Simulation summary

With harmonic phonons in HSE06 (as a correction to r²SCAN's), we obtain for Mg3WO6 [R-3, rhombohedral] (element: O) an upper-to-lower edge frequency ratio of the lowest phonon band gap (HSE06, 1 if no gap) of 1.09, an E_ZPE from HSE06 phonons of 71.6 meV/atom, a phonon entropy at 298 K calculated with the HSE06 hybrid functional of 173 J/(mol K), a lattice heat capacity at 298 K from HSE06 harmonic phonons of 185 J/(mol K), an average O phonon frequency (HSE06) of 459 cm^-1 and a HSE06 mean force constant of O of 240 N/m.

With harmonic phonons in HSE06 (as a correction to r²SCAN's), we obtain for Ca4Nb2O9 [P3c1] (element: O) an upper-to-lower edge frequency ratio of the lowest phonon band gap (HSE06, 1 if no gap) of 1.04, an E_ZPE from HSE06 phonons of 63.1 meV/atom, a phonon entropy at 298 K calculated with the HSE06 hybrid functional of 296 J/(mol K), a lattice heat capacity at 298 K from HSE06 harmonic phonons of 294 J/(mol K), an average O phonon frequency (HSE06) of 410 cm^-1 and a HSE06 mean force constant of O of 191 N/m.

Calculations on Li2BaHfS4 [I-42m] with harmonic phonons in HSE06 (as a correction to r²SCAN's) yield an upper-to-lower edge frequency ratio of the lowest phonon band gap (HSE06, 1 if no gap) of 1.04, an E_ZPE from HSE06 phonons of 37.2 meV/atom, a phonon entropy at 298 K calculated with the HSE06 hybrid functional of 252.8 J/(mol K) and a lattice heat capacity at 298 K from HSE06 harmonic phonons of 181.6 J/(mol K).

Calculations on La2ZnSnO6 [P21/c, monoclinic] (element: Sn) with harmonic phonons in HSE06 (as a correction to r²SCAN's) yield an upper-to-lower edge frequency ratio of the lowest phonon band gap (HSE06, 1 if no gap) of 1.04, an E_ZPE from HSE06 phonons of 55.2 meV/atom, a phonon entropy at 298 K calculated with the HSE06 hybrid functional of 232 J/(mol K), a lattice heat capacity at 298 K from HSE06 harmonic phonons of 205 J/(mol K), an average vibrational frequency of Sn (HSE06) of 220 cm^-1 and a HSE06 mean force constant of Sn of 446 N/m.

Calculations on Ba2SrAu2Al2O5 [I212121, orthorhombic] with harmonic phonons in HSE06 (as a correction to r²SCAN's) yield an upper-to-lower edge frequency ratio of the lowest phonon band gap (HSE06, 1 if no gap) of 1.02, an E_ZPE from HSE06 phonons of 52.7 meV/atom, a phonon entropy at 298 K calculated with the HSE06 hybrid functional of 364 J/(mol K) and a lattice heat capacity at 298 K from HSE06 harmonic phonons of 245 J/(mol K).

With harmonic phonons in HSE06 (as a correction to r²SCAN's), we obtain for LiCuS2 [Pnnm, orthorhombic] (element: Cu) an upper-to-lower edge frequency ratio of the lowest phonon band gap (HSE06, 1 if no gap) of 1.08, an E_ZPE from HSE06 phonons of 41.0 meV/atom, a phonon entropy at 298 K calculated with the HSE06 hybrid functional of 113.2 J/(mol K), a lattice heat capacity at 298 K from HSE06 harmonic phonons of 89.2 J/(mol K), an average vibrational frequency of Cu (HSE06) of 196 cm^-1 and a HSE06 mean force constant of Cu of 212 N/m.

Calculations on PbZrO3 (lead(II) zirconate) [R3m, rhombohedral] (element: Zr) with harmonic phonons in HSE06 (as a correction to r²SCAN's) yield an upper-to-lower edge frequency ratio of the lowest phonon band gap (HSE06, 1 if no gap) of 1.1, an E_ZPE from HSE06 phonons of 52.4 meV/atom, a phonon entropy at 298 K calculated with the HSE06 hybrid functional of 135.0 J/(mol K), a lattice heat capacity at 298 K from HSE06 harmonic phonons of 103.5 J/(mol K), an average vibrational frequency of Zr (HSE06) of 227 cm^-1 and a HSE06 mean force constant of Zr of 341 N/m.

Calculations on VO (vanadium(II) oxide) [Pmmn, orthorhombic] (element: V) with harmonic phonons in HSE06 (as a correction to r²SCAN's, with PBEsol+U's Born charges) yield an upper-to-lower edge frequency ratio of the lowest phonon band gap (HSE06, 1 if no gap) of 1.17, an E_ZPE from HSE06 phonons of 65.1 meV/atom, a phonon entropy at 298 K calculated with the HSE06 hybrid functional of 33.8 J/(mol K), a lattice heat capacity at 298 K from HSE06 harmonic phonons of 39.0 J/(mol K), an average vibrational frequency of V (HSE06) of 260 cm^-1 and a HSE06 mean force constant of V of 227 N/m. Experiment gives VO (Fm-3m) a standard entropy of 39 J/(mol K) (298 K, quoted from the tables of Robie) and a heat capacity of 45.4 J/(mol K) (298 K).

Calculations on VBO4 [P3121, trigonal] (element: V) with harmonic phonons in HSE06 (as a correction to r²SCAN's) yield an upper-to-lower edge frequency ratio of the lowest phonon band gap (HSE06, 1 if no gap) of 1.4, an E_ZPE from HSE06 phonons of 100.7 meV/atom, a phonon entropy at 298 K calculated with the HSE06 hybrid functional of 87.0 J/(mol K), a lattice heat capacity at 298 K from HSE06 harmonic phonons of 90.0 J/(mol K), an average vibrational frequency of V (HSE06) of 447 cm^-1 and a HSE06 mean force constant of V of 880 N/m.